Within AM05, W (Im-3m) is found to have a mean atomic volume of 15.7 A^3/atom. Experimentally, W (Im-3m) has a volume of 15.85 Å³/atom (diffraction).
Within r²SCAN, TiPdGe (Pnma, #62) is found to have a mean atomic volume of 15.5 A^3/atom. As measured, TiPdGe (P-62m) has a volume of 15.52 Å³/atom (293 K, diffraction).
Within MS2, fluorite CaF$_2$ is found to have a mean atomic volume of 13.5 A^3/atom. As measured, it has a volume of 13.59 Å³/atom (diffraction).
Within r²SCAN, KAgCdAs$_4$ (I-4m2, #119) is found to have a mean atomic volume of 27.8 A^3/atom.
Ba$_2$CaMgPb$_2$ (P-4m2, #115) was studied in r²SCAN, where its mean atomic volume equals 36.8 A^3/atom.
Within r2SCAN+rVV10, Ba$_2$MgBiN (P4/mmm, #123) is found to have a mean atomic volume of 28.4 A^3/atom.
Rb$_3$Na$_2$Y$_5$O$_{10}$ (P-1, #2) was studied in r²SCAN, where its mean atomic volume equals 16.2 A^3/atom.
Within r²SCAN, La3Ge6N11 (P4bm) is found to have a mean atomic volume of 14.2 A^3/atom.
Within r²SCAN, K$_2$AuO (Pnnm, #58) is found to have a mean atomic volume of 23.7 A^3/atom.
Within PET-OMat-S (machine-learned potential), SrGaSnH (P3m1, #156) (+1.5% uniaxial strain along [0001]) is found to have a mean atomic volume of 22.7 A^3/atom. Experiment gives unstrained SrGaSnH (P3m1) a volume of 22.59 Å³/atom (diffraction).
AgZr2 (I4/mmm) was studied in PBEsol, where its mean atomic volume equals 20.6 A^3/atom. Experiment gives it a volume of 21.08 Å³/atom (diffraction).
TiCrH$_3$ (P4/nmm, #129) was studied in r²SCAN, where its mean atomic volume equals 7.7 A^3/atom.
Within r²SCAN, Ra$_2$LaBiO$_6$ (P4/mnc, #128) is found to have a mean atomic volume of 17.6 A^3/atom.
Hf$_3$SnC$_2$ (P6$_3$/mmc, #194) was studied in r²SCAN, where its mean atomic volume equals 15.7 A^3/atom.
Within MACE-MPA-0 (machine-learned potential), AgSn (P-6m2, #187) is found to have a mean atomic volume of 22.7 A^3/atom.
Within r2SCAN+rVV10, CsAmCl3 (P4/mbm) is found to have a mean atomic volume of 34.0 A^3/atom.
Within MEAM (force field), PtCu$_3$ (Pm-3m, #221) (at 1.5 GPa) is found to have a mean atomic volume of 12.6 A^3/atom.
Within r2SCAN+rVV10, Bi$_4$O$_7$ (P-1, #2) is found to have a mean atomic volume of 15.3 A^3/atom. Experiment gives Bi4O7 (P-1) a volume of 15.47 Å³/atom (diffraction).
Within PBE, Cu$_2$CrSe$_4$ (I-42m, #121) is found to have a mean atomic volume of 24.4 A^3/atom.
Within r²SCAN, RbF$_3$ (Pa-3, #205) (no spin) is found to have a mean atomic volume of 20.0 A^3/atom.
K$_2$CuN (Pnma, #62) was studied in HSE06, where its mean atomic volume equals 20.8 A^3/atom.
hexagonal GaN (-3% uniaxial strain along [0001]) was studied in PBEsol, where its mean atomic volume equals 11.2 A^3/atom. Measurements on unstrained GaN (P63mc) find a volume of 11.52 Å³/atom (diffraction).
Within LDA, ceria (CeO2) (Fm-3m) is found to have a mean atomic volume of 12.9 A^3/atom. When it is measured, the volume is 13.20 Å³/atom (diffraction).
Within r2SCANh, TlInS$_2$-III is found to have a mean atomic volume of 24.1 A^3/atom. Experiment gives TlInS2 (P63/mmc) a volume of 23.63 Å³/atom (diffraction).